According to DFT-PBEsol, trigonal AgCuAl<sub>2</sub> (P3m1, No. 156) has a lowest optical phonon frequency at Γ (imaginary shown as negative) of 74.73 1/cm, a phonon-limited basal-plane resistivity at room temperature of 8.710 micro-ohm cm, a ρ<sub>c</sub> (phonon-limited, 300 K) of 10.80 micro-ohm cm, an electron-phonon coupling strength λ of 0.430 and an electron mean free path λ (300 K) of 12.95 nm.
At the DFT (LDA) level, AlB2-type MgB2 (P6/mmm) shows a lowest optical phonon frequency at Γ (imaginary shown as negative) of 347.7 1/cm.
At the DFT-PBEsol level, w-BN (P6<sub>3</sub>mc, No. 186) (-0.75% isotropic strain within the (0001) plane) shows a lowest optical phonon frequency at Γ (imaginary shown as negative) of 470.9 1/cm and an average high-frequency dielectric constant of 4.568. When unstrained BN (F-43m) is measured, the electronic permittivity is 4.46.
At the DFT-PBEsol level, c-BAs (-0.75% [110] uniaxial strain) shows a lowest optical phonon frequency at Γ (imaginary shown as negative) of 691.8 1/cm, an average lattice thermal conductivity at room temperature of 1181 W/(m K) and a κ<sub>l</sub>,avg (300 K, no isotope scattering) of 1350 W/(m K). As measured, unstrained BAs (zincblende, F-43m) has a thermal conductivity of 1160 W/(m K) (single crystal, 298 K, natural boron, highest of many spots, time-domain thermoreflectance).
At the DFT-PBEsol level, tetragonal CsO<sub>2</sub> shows a lowest optical phonon frequency at Γ (imaginary shown as negative) of 129.9 1/cm.
At the MACE-MPA-0 (machine-learned potential) level, tetragonal La<sub>2</sub>TiVO<sub>6</sub> (P4/mmm, No. 123) shows a lowest optical phonon frequency at Γ (imaginary shown as negative) of -74.93 1/cm.
At the DFT-PBEsol level, hexagonal ZrN (P6<sub>3</sub>/mmc, No. 194) shows a lowest optical phonon frequency at Γ (imaginary shown as negative) of 179.7 1/cm, a phonon-limited basal-plane resistivity at room temperature of 26.23 micro-ohm cm, a ρ<sub>c</sub> (phonon-limited, 300 K) of 7.188 micro-ohm cm, an electron-phonon coupling strength λ of 0.346 and an electron mean free path λ (300 K) of 10.06 nm. Experiment gives ZrN (Fm-3m) an electron–phonon coupling constant of 0.67. Experiment gives ZrN (cubic (A1), Fm-3m) a resistivity of 13.6 μΩ cm. Experiment gives ZrN (rock-salt, Fm-3m) a resistivity of 13.6 μΩ cm (bulk, approximate).
At the PET-OMAD-S (machine-learned potential) level, α-Sc (-3% [0001] uniaxial strain) shows a lowest optical phonon frequency at Γ (imaginary shown as negative) of 167.0 1/cm.
At the MACE-MPA-0 (machine-learned potential) level, Mo3Ag (Pm-3n) shows a lowest optical phonon frequency at Γ (imaginary shown as negative) of 73.14 1/cm.
At the PET-OMAD-S (machine-learned potential) level, TlGaSe2 (I4/mcm) shows a lowest optical phonon frequency at Γ (imaginary shown as negative) of 16.76 1/cm.
According to DFT-PBEsol, InP (+1% isotropic strain within the (111) plane) has a lowest optical phonon frequency at Γ (imaginary shown as negative) of 288.7 1/cm, an average lattice thermal conductivity at room temperature of 64.25 W/(m K), a κ<sub>L</sub> perpendicular to c at room temperature of 64.02 W/(m K), a c-axis phonon thermal conductivity κ<sub>ph</sub> at room temperature of 64.72 W/(m K) and a κ<sub>l</sub>,avg (300 K, no isotope scattering) of 64.89 W/(m K). Experimentally, InP (zincblende, F-43m) has a thermal conductivity of 0.67 W/(cm K), or 67 W/(m K) (300 K, n-type, 7e15 to 2e17 cm-3, macrocrystalline). Experimentally, unstrained InP (cubic, F-43m) has a thermal conductivity of 68 W/(m K) (300 K). Experimentally, unstrained InP (zincblende, F-43m) has a thermal conductivity of 70 W/(m K) (298 K).
According to GFN1-xTB (tight binding), 2H-SiC (P6<sub>3</sub>mc, No. 186) (-2.25% biaxial strain in (10-10), no Poisson relaxation) has a lowest optical phonon frequency at Γ (imaginary shown as negative) of 226.4 1/cm.
At the PET-OMat-S (machine-learned potential) level, rosiaite-type SrSb<sub>2</sub>O<sub>6</sub> shows a lowest optical phonon frequency at Γ (imaginary shown as negative) of 113.4 1/cm, an average lattice thermal conductivity at room temperature of 8.194 W/(m K), a κ<sub>L</sub> perpendicular to c at room temperature of 10.42 W/(m K), a c-axis phonon thermal conductivity κ<sub>ph</sub> at room temperature of 3.743 W/(m K) and a κ<sub>l</sub>,avg (300 K, no isotope scattering) of 8.242 W/(m K).
At the PET-MAD-S 1.6 (machine-learned potential) level, hexagonal W<sub>2</sub>CSi (P-6m2, No. 187) shows a lowest optical phonon frequency at Γ (imaginary shown as negative) of 139.7 1/cm.
According to DFT-PBEsol, wurtzite MgSe (P63mc) (-2% biaxial strain in the (0001) plane) has a lowest optical phonon frequency at Γ (imaginary shown as negative) of 49.73 1/cm, an average lattice thermal conductivity at room temperature of 15.15 W/(m K), a κ<sub>L</sub> perpendicular to c at room temperature of 14.23 W/(m K), a c-axis phonon thermal conductivity κ<sub>ph</sub> at room temperature of 16.97 W/(m K) and a κ<sub>l</sub>,avg (300 K, no isotope scattering) of 16.10 W/(m K).
At the DFT-PBEsol level, CdAs2 (I4122) (at 1 GPa) shows a lowest optical phonon frequency at Γ (imaginary shown as negative) of 49.13 1/cm, an average lattice thermal conductivity at room temperature of 3.132 W/(m K), a κ<sub>L</sub> perpendicular to c at room temperature of 2.262 W/(m K), a c-axis phonon thermal conductivity κ<sub>ph</sub> at room temperature of 4.871 W/(m K) and a κ<sub>l</sub>,avg (300 K, no isotope scattering) of 3.149 W/(m K).
At the DFT-PBEsol level, AlB2-type HfB<sub>2</sub> (under 10 GPa pressure) shows a lowest optical phonon frequency at Γ (imaginary shown as negative) of 473.8 1/cm, an electron-phonon coupling strength λ of 0.115 and an electron mean free path λ (300 K) of 55.36 nm.
According to MACE-MPA-0 (machine-learned potential), orthorhombic ordered Ga<sub>1.5</sub>Al<sub>0.5</sub>NP (Cmm2, No. 35) has a lowest optical phonon frequency at Γ (imaginary shown as negative) of 109.8 1/cm.
According to DFT (LDA), hcp Mg (P6<sub>3</sub>/mmc, No. 194) (under 1 GPa pressure) has a lowest optical phonon frequency at Γ (imaginary shown as negative) of 134.6 1/cm.
According to EAM (force field), orthorhombic TaW<sub>2</sub>Ti (Pmmm, No. 47) has a lowest optical phonon frequency at Γ (imaginary shown as negative) of 96.71 1/cm.
At the DFT-PBEsol level, LiZnP (F-43m) (at 12 GPa) shows a lowest optical phonon frequency at Γ (imaginary shown as negative) of 290.6 1/cm, an average lattice thermal conductivity at room temperature of 30.28 W/(m K) and a κ<sub>l</sub>,avg (300 K, no isotope scattering) of 31.81 W/(m K).
According to PET-OMAD-S (machine-learned potential), trigonal Ta<sub>2</sub>Nb<sub>2</sub>BC (P-3m1, No. 164) has a lowest optical phonon frequency at Γ (imaginary shown as negative) of 56.07 1/cm.
According to DFT-PBEsol, trigonal NbSiC<sub>2</sub> (P3m1, No. 156) has a lowest optical phonon frequency at Γ (imaginary shown as negative) of 140.6 1/cm.
At the DFT (r2SCAN) level, Ti2MoCN2 (I4/mmm) shows a lowest optical phonon frequency at Γ (imaginary shown as negative) of 156.2 1/cm.
According to DFT-PBEsol, orthorhombic Mg<sub>6</sub>SeTe<sub>5</sub> (Cmmm, No. 65) has a lowest optical phonon frequency at Γ (imaginary shown as negative) of -34.22 1/cm.
At the RPBE level, tetragonal Pt<sub>2</sub>Si (I4/mmm, No. 139) (under 1.5 GPa pressure) shows a lowest optical phonon frequency at Γ (imaginary shown as negative) of 128.2 1/cm.
At the DFT-PBEsol level, cubic YP<sub>6</sub> (Pm-3m, No. 221) shows a lowest optical phonon frequency at Γ (imaginary shown as negative) of -171.6 1/cm.
According to PET-OMat-S (machine-learned potential), orthorhombic WMoIrAg (Pmm2, No. 25) has a lowest optical phonon frequency at Γ (imaginary shown as negative) of 86.21 1/cm.
According to DFT-PBEsol, wurtzite BeTe (P6<sub>3</sub>mc, No. 186) has a lowest optical phonon frequency at Γ (imaginary shown as negative) of 65.33 1/cm, an average lattice thermal conductivity at room temperature of 68.10 W/(m K), a κ<sub>L</sub> perpendicular to c at room temperature of 69.76 W/(m K), a c-axis phonon thermal conductivity κ<sub>ph</sub> at room temperature of 64.79 W/(m K) and a κ<sub>l</sub>,avg (300 K, no isotope scattering) of 132.1 W/(m K).
According to DFT-PBEsol, monoclinic CuAl<sub>5</sub> (P2/m, No. 10) has a lowest optical phonon frequency at Γ (imaginary shown as negative) of 70.41 1/cm.
At the DFT-PBEsol level, cubic AuNiZn<sub>2</sub> (Fm-3m, No. 225) shows a lowest optical phonon frequency at Γ (imaginary shown as negative) of 115.2 1/cm.
At the DFT-PBEsol level, rhombohedral CdInAlO<sub>4</sub> (R3m, No. 160) shows a lowest optical phonon frequency at Γ (imaginary shown as negative) of 68.09 1/cm and a κ<sub>L</sub> perpendicular to c at room temperature of 13.68 W/(m K).